Computed values

Calculations on ScSeCl [P42/mmc] with r2SCAN + SOC yield a r2SCAN band gap with spin-orbit coupling of 1.42 eV.
With DFT (r2SCAN), we obtain for Hf2Ti4Ge3N3 [C2/c] a ΔEf of -1.3 eV atom⁻¹.
Calculations on holes in BaGeO3 [P212121] with HSE06 + SOC (remark: The holes are so heavy that they may hop rather than move in bands, which the calculation assumes) yield a Seebeck coefficient at room temperature and a carrier concentration of 1e+18 cm⁻³ of 790 μV K⁻¹, a Seebeck coefficient at room temperature and a carrier concentration of 1e+19 cm⁻³ of 592 μV K⁻¹, a Seebeck coefficient at room temperature and a carrier concentration of 1e+20 cm⁻³ of 395 μV K⁻¹ and a Seebeck coefficient at room temperature and a carrier concentration of 1e+21 cm⁻³ of 203 μV K⁻¹.
Calculations on Ag2MnSnSe4 [I-42m] with SevenNet-l3i5 (machine-learned potential) yield a compression modulus of 44 GPa.
With DFT (r2SCAN), we obtain for CsCl-type ScRh an interband part of Im ε(ω) at a photon energy of 0.5 eV of 90, an interband part of Im ε(ω) at a photon energy of 0.75 eV of 56, an interband part of Im ε(ω) at a photon energy of 1 eV of 38, an interband part of Im ε(ω) at a photon energy of 1.25 eV of 26, an interband part of Im ε(ω) at a photon energy of 1.5 eV of 17 and an interband part of Im ε(ω) at a photon energy of 2 eV of 9.9.
Calculations on LaNiPO [P4/nmm] with hybrid DFT (HSE06) yield a calculated band-gap energy of 0.0 eV. Experiment gives it a band gap of 0 eV (a metal, no gap).
Calculations on BaZnSbF [P4/nmm] with r2SCAN + SOC (remark: The undoped crystal's own electrons and holes change the coefficient by 10 μV/K or more up to 10²⁰ per cm³ at 300 K, up to 10²⁰ at 600 K and up to 10²¹ at 900 K, and the second set's often at heavier doping and lower temperature too. Those values, of which some even have their sign reversed, hang on the overlap, and on giving electrons and holes the same relaxation time. r2SCAN can close a real gap) yield a σaa/τ at zero doping and T = 300 K of 28 ×10¹⁸ per Ω m s, a σaa/τ at zero doping and T = 600 K of 36 ×10¹⁸ per Ω m s and a σaa/τ at zero doping and T = 900 K of 42 ×10¹⁸ per Ω m s.
Calculations on Hf8N5 [P-4m2] with DFT (r2SCAN) yield a compression modulus of 213 GPa.
With PET-OMat-S (machine-learned potential), we obtain for Ca4Ni [Pm-3m] a min. optical phonon freq. at Γ (imag. as negative) of 75.84 1/cm.
Calculations on BaSr2CoSi2O8 [P-3m1] with MACE-MPA-0 (machine-learned potential) yield a compression modulus of 98 GPa.
With DFT (r2SCAN), we obtain for MoPt2Cu [Pmmm] a calculated band-gap energy of 0.0 eV.
With DFT (r2SCAN), we obtain for TmO(OH) [P21/m] an electron band mass of 0.45 m_0.
With r2SCAN+rVV10, we obtain for amorphous As47Te53 (remark: a learned potential made the glass; this method failed its lab check; its conductivities tend to be low) an Allen–Feldman thermal conductivity κAF at T = 100 K of 0.122 W/mK, an Allen–Feldman thermal conductivity κAF at T = 150 K of 0.127 W/mK, an Allen–Feldman thermal conductivity κAF at T = 200 K of 0.129 W/mK, an Allen–Feldman thermal conductivity κAF at T = 250 K of 0.130 W/mK, an Allen–Feldman thermal conductivity κAF at T = 400 K of 0.131 W/mK and an Allen–Feldman thermal conductivity κAF at T = 500 K of 0.131 W/mK.
Calculations on In4AlN3Sb2 [Cm] with DFT-LDA yield an electronic density of states near the Fermi level (within about 0.4 eV) of 0.218 states/eV per atom.
With DFT (r2SCAN), we obtain for Cs2TcCl6 [Fm-3m] a maximum local magnetic moment of 2.08 μB, a net magnetization of 0.00 T and a FM stabilisation energy against the most favourable competing order of -4 meV per magnetic atom.
With DFT (r2SCAN), we obtain for LiCaBO3 [Pbca] a B–O nearest-neighbor distance of 1.37 Å, a Li–O nearest-neighbor distance of 1.98 Å and a Ca–O nearest-neighbor distance of 2.36 Å.
Calculations on O vacancy in CaMg3(CO3)4 [R32] (site 18f at 0.01 0.21 0.18) with r2SCAN with HSE06 band edges (remark: further charges may be stable) yield a (0/2+) transition level above the valence band of 2.55 eV, a (0/2+) transition level below the conduction band of 4.48 eV, a (-/0) acceptor level above the valence band of 5.77 eV, a (-/0) acceptor level below the conduction band of 1.26 eV, a (2-/-) double acceptor level above the valence band of 6.49 eV and a (2-/-) double acceptor level below the conduction band of 0.54 eV.
Calculations on C19H14N4OS [P-1] with r2SCAN+rVV10 shifted to the HSE06 gap yield a direct absorption onset at α = 1 μm⁻¹ of 2.93 eV, a calculated energy difference ΔE (absorption onset minus band gap) of 0.04 eV, a direct absorption onset at α = 10 μm⁻¹ of 3.02 eV, an optical absorption coefficient for vertical transitions at a wavelength of 589 nm of 0.00 per μm and a η_max of an ideal 0.5 μm thick solar cell (direct transitions only) of 5.5 %.
With SevenNet-0 (machine-learned potential), we obtain for RuBi [Pnma] a ΔEf of 0.2 eV atom⁻¹.
With r2SCAN+rVV10 with HSE06 band edges, we obtain for AlB2-type YSi2(10-10) on top of rock-salt MgO(100) (remark: this method failed a lab check: a barrier's change between two metals on one substrate) a ΦBn of 3.51 eV and a ΦBp of 3.19 eV.
With DFT (r2SCAN), we obtain for ScPt2In [P4/mmm] a directionally averaged resistivity–mean free path product of 13.13 10⁻¹⁶ Ω m², a (ρλ)_ab of 9.133 10⁻¹⁶ Ω m², a ρλ along the c-axis of 105.8 10⁻¹⁶ Ω m² and a Poisson's ratio (Voigt–Reuss–Hill average) of 0.355.
With PET-OMat-S (machine-learned potential), we obtain for NbTi3CN3 [P3m1] an atomic volume of 10 A^3/atom.
With r2SCAN+rVV10 with HSE06 band edges, we obtain for a H interstitial defect (H_i) in Ag2CdGeTeSe3 [Cm] a (0/+) donor level above the valence band of 0.69 eV and a (0/+) donor level below the conduction band of 0.01 eV.
With DFT (PBEsol), we obtain for rock-salt CaO (biaxially strained by +1.6% in the (111) plane) a total (electronic + ionic) dielectric constant of 17. In the lab, unstrained CaO (NaCl type, Fm-3m) shows a static permittivity of 12.